First-principles data

With r2SCAN, we obtain for Pt6GeSi2 (space group Fmmm) (under biaxial strain of -0.8% in the (001) plane) a volume of 15.7 Å³/atom.
Calculations on Pt5Cu (space group Cmmm) with r2SCAN yield a volume of 14.7 Å³/atom.
With r2SCAN+rVV10, we obtain for CaMgC (space group Pnma) a volume of 15.2 Å³/atom.
With r2SCAN, we obtain for YBi2IrO8 (space group Cmmm) a volume of 14.1 Å³/atom.
Calculations on Cu2HfO5 (space group P1) with r2SCAN yield a volume of 10.9 Å³/atom.
With r2SCAN, we obtain for NbCd3 (space group Pm-3m) a volume of 19.5 Å³/atom. In experiments on NbCd3 (Pm-3m), the volume is 18.72 Å³/atom (diffraction).
With PBEsol, we obtain for HfNiGa (space group P-62m) (under biaxial strain of +3% in the (0001) plane) a volume of 15.4 Å³/atom.
With r2SCAN, we obtain for Dy2Mn3Si5 (space group P4/mnc) a volume of 15.4 Å³/atom.
Calculations on YLa (space group P-3m1) with r2SCAN+SOC yield a volume of 35.8 Å³/atom.
Calculations on ZnIn3Sn (space group P21/c) with r2SCAN yield a volume of 24.9 Å³/atom.
With PET-OMATPES (a learned potential that was trained on r2SCAN), at its own relaxed structure and not DFT's, we obtain for KB3O5 (space group P21/c) a volume of 12.0 Å³/atom.
Calculations on SbGaSeTe2 (space group R3m) (under 1 GPa pressure) with rev-vdW-DF2 yield a volume of 27.3 Å³/atom.
With LDA, we obtain for Ba3MgO (space group Pm-3m) a volume of 32.1 Å³/atom.
With SevenNet-0+D3(BJ) (machine-learned potential), we obtain for Zn5S4Te (space group R3m) (at 4.5 GPa) a volume of 19.9 Å³/atom.
Calculations on SrCuSi (space group P6_3/mmc) with r2SCAN+rVV10 yield a volume of 22.4 Å³/atom.
Calculations on Al2PSb (space group P3m1) (under 4 GPa pressure) with SCAN yield a volume of 23.4 Å³/atom.
With r2SCAN+U, we obtain for Na4Ni3Sb2O10 (space group C2/m) a volume of 11.4 Å³/atom.
With r2SCAN, we obtain for Cs3AgF5 (space group P4/mbm) a volume of 23.4 Å³/atom.
Calculations on Ba3Sr3Bi2N2 (space group P63/mmc) with r2SCAN+rVV10 yield a volume of 30.7 Å³/atom.
With r2SCAN, we obtain for Ca2Au2Zn3 (space group C2/m) a volume of 20.2 Å³/atom.
With vdW-DF, we obtain for Y3PtLi2 (space group P-3m1) a volume of 23.2 Å³/atom.
Calculations on Nb2WMo6 (space group C2/m) with r2SCAN yield a volume of 16.1 Å³/atom.
With r2SCAN+rVV10, we obtain for AgMnAlTe3 (space group Cm) (remark: not the ground state) a volume of 30.6 Å³/atom.
Calculations on Cs3AuI2 (space group Immm) with r2SCAN+rVV10 yield a volume of 52.9 Å³/atom.
With BLYP, we obtain for V2SiMoC4 (space group P3m1) (under biaxial strain of -1.5% in the (0001) plane) a volume of 12.0 Å³/atom.
With r2SCAN+U, we obtain for K2Zn4Mn2Si4O15 (space group Imm2) a volume of 13.7 Å³/atom. Experimentally, K2Zn4Mn2Si4O15 (Imm2) has a volume of 13.65 Å³/atom (diffraction).
With PET-MAD-S 1.6 (machine-learned potential), we obtain for AgCu2BiF8 (space group I-4) a volume of 13.4 Å³/atom.
With r2SCAN, we obtain for V4IrNi3 (space group R-3m) (under 3 GPa pressure) (remark: doubtful) a volume of 12.4 Å³/atom.
Calculations on Ge3WN6 (space group P21) with r2SCAN yield a volume of 14.2 Å³/atom.
With rVV10, we obtain for Hf3Te2 (space group I4/mmm) (under biaxial strain of +2.4% in the (001) plane) a volume of 26.4 Å³/atom.
With r2SCAN+rVV10, we obtain for C5H5BF4KNO (space group Pbcm) a volume of 11.1 Å³/atom. As measured, it has a volume of 11.51 Å³/atom (98 K, diffraction).
With PBEsol, we obtain for MgCoNi3O8 (space group R-3m) a volume of 10.0 Å³/atom.